First-principles data

When K4HCl2 in R-3m is calculated with r2SCAN+rVV10, the volume per atom is 33.5 Å3/atom.
We ran PBE on CaNH in Cmcm and found that its crystallographic density Dx is 2.30 g/cm³, its signed distance to the hull of all other phases (positive above) is 10 meV per atom and its E_coh per atom is 3.91 eV/atom.
When LiFeTe2 in I-42d is calculated with r2SCAN+rVV10, the volume per atom is 28.8 Å3/atom.
We ran r2SCAN+U on UTaO4 in R-3m and found that its calculated energy gap is 0.00 eV.
When LiNiFe2O4 in P1 (start: HSE06) is calculated with G₀W₀@HSE06, the bandgap from single-shot GW on top of HSE06 is 0.97 eV, the minimum direct quasiparticle gap within a single spin channel (G_0W_0, HSE06 starting point) is 1.06 eV, the exchange splitting of the conduction band minimum from G0W0 on top of HSE06 is 1.57 eV and the exchange splitting of the valence band maximum from G0W0 on top of HSE06 is 2.03 eV.
We ran PBEsol on BaO in P63/mmc and found that its crystallographic density Dx is 5.280 g/cm³, its mean nearest-neighbour (NN) spacing is 2.592 Å, its lattice parameter a is 4.490 Å, its unit-cell parameter c is 5.523 Å and its mean Ba-site bond distance (CN = 4) is 2.635 Å. Measurements on BaO (Fm-3m) find a density of 5.992 g/cm³.
When Cs2TiGa2As4 in P42/mcm is calculated with r2SCAN+rVV10, the crystallographic density Dx is 4.91 g/cm³, the signed distance to the hull of all other phases (positive above) is 7 meV per atom and the E_coh per atom is 3.45 eV/atom.
We ran r2SCAN on KNiP3O9 in R3 and found that its crystallographic density Dx is 2.72 g/cm³ and its E_coh per atom is 5.20 eV/atom.
When half-Heusler HfIrSb (temperature: 300, carriers: electrons, doping: 19) is calculated with AMSET in r2SCAN with spin-orbit coupling, the AMSET-calculated electron mobility μe at 300 K is 341 cm²/(V s), the AMSET-predicted Seebeck coefficient α at 300 K for 10¹⁹ cm⁻³ electron doping is -139 μV K⁻¹ and the maximum n-type power factor at 300 K (AMSET) is 9.8 μW/(cm K²).
When TiPtAl in P-62m is calculated with r2SCAN, the enthalpy of formation is -0.96 eV/atom.
When CuIn3SnP4 in R3m is calculated with HSE06, the calculated energy gap is 0.51 eV.
We ran PBE on the (11-20) surface of CdZnSe2 in P3m1 (6.3 Å film) and found that its valence band maximum below the vacuum level is 5.86 eV.
When Nb2O2BrF5 in P1 is calculated with r2SCAN+rVV10, the enthalpy of formation is -2.96 eV/atom.
We ran r2SCAN on KSiBH6 in R3m and found that its crystallographic density Dx is 1.20 g/cm³, its signed distance to the hull of all other phases (positive above) is 56 meV per atom and its E_coh per atom is 3.11 eV/atom.
We ran PBE on hexagonal Li2O2 and found that its volume per atom is 8.3 Å3/atom. In experiments on it, the volume is 8.37 Å³/atom (diffraction).
When TbAuIn in P63/mmc (no spin) is calculated with r2SCAN, the bulk modulus B0 is 86 GPa.
We ran PET-OMat-S+D3(BJ) (machine-learned potential) on cubic BAs ((001) biaxial strain, ε = +1.5%) and found that its directionally averaged lattice thermal conductivity κL at 300 K is 1034 W/m·K, its phonon thermal conductivity perpendicular to the c-axis at 300 K is 1046 W/m·K, its κL along the c axis at 300 K is 1010 W/m·K and its average lattice thermal conductivity of the isotopically pure crystal at 300 K is 1164 W/m·K. When BAs (zincblende, F-43m) is measured, the thermal conductivity is 1000 W/(m K) (single crystal, grown by chemical vapor transport). When unstrained BAs (zincblende, F-43m) is measured, the thermal conductivity is 1300 W/(m K) (single crystal, 298 K, nearly defect-free) and the thermal conductivity is 1300 W/(m K) (single crystal, 298 K).
When Mg7Bi in P-3m1 is calculated with r2SCAN, the enthalpy of formation is 0.04 eV/atom.
When Ac2ThTe4 in I-42d is calculated with r2SCAN+rVV10, the volume per atom is 33.2 Å3/atom.
When an isolated sheet of BiAsSeTe2 in R3m (1-layer slab) is calculated with MACE-MPA-0+D3(BJ) (machine-learned potential), the cleavage energy is 0.44 J m⁻².
When CaY2C6 in C2/m is calculated with PBEsol, the crystallographic density Dx is 3.86 g/cm³ and the density of states at the Fermi level is 0.20 per eV per atom.
When CrHfF6 in I4/mmm is calculated with r2SCAN+U, the volume per atom is 17.3 Å3/atom.
We ran r2SCAN on TiBeSi in P63/mmc and found that its line resistivity at 8 nm linewidth and 300 K (square cross-section, r2SCAN) is 29.0 μΩ·cm.
When C in Fd-3m (-0.8% biaxial strain in the (001) plane) is calculated with PBE, the electron effective mass m* is 0.40 mₑ. Experiment gives unstrained C (diamond, Fd-3m) an electron mass of 0.386 m_e (single crystal, conductivity, time-resolved cyclotron resonance).
When a neutral Pd interstitial in tetragonal PdO in P42/mmc (32-atom cell) is calculated with PBE, the maximum host-atom displacement is 1.179 Å.
We ran PBE+D3(BJ) on a sheet of Bi2Sb2Te5Se in Cm (1 layer) and found that its cleavage energy is 0.44 J m⁻².
When Hf2Zr2CN3 in R-3m (wavelength: 800, thickness: 10) is calculated with PBEsol, the b* value is 43, the CIELAB chroma is 43, the solar absorptance αs (flat surface) is 26 %, the daylight transmittance at a film thickness of 10 nm is 69 %, the hyperbolic bandwidth is 0.00 eV and the polarization-dependent reflectance difference (800 nm) is 3 points.
We ran r2SCAN+rVV10 on Ba2Pt3 in Cmce and found that its enthalpy of formation is -0.88 eV/atom.
We ran r2SCAN on ScWC2 in P63/m and found that its crystallographic density Dx is 9.42 g/cm³, its E_coh per atom is 7.28 eV/atom and its density of states at the Fermi level is 0.316 per eV per atom.
When AgMoO2(AsO4) in P21/c is calculated with DD-r2SCANH with spin-orbit coupling, the lowest direct band-to-band transition energy minus band gap in DD-r2SCANH is 0.07 eV.
We ran r2SCAN on CrB-type CaSi (under 6 GPa) and found that its volume per atom is 21.7 Å3/atom. When CaSi (Cmcm) at ambient pressure is measured, the volume is 24.22 Å³/atom (diffraction).
We ran GW (G₀W₀@PBEsol) on CdTe ((110) biaxial strain, ε = -0.5%) and found that its calculated energy gap is 1.32 eV. As measured, unstrained CdTe (cubic, F-43m) has a band gap of 1.45 eV.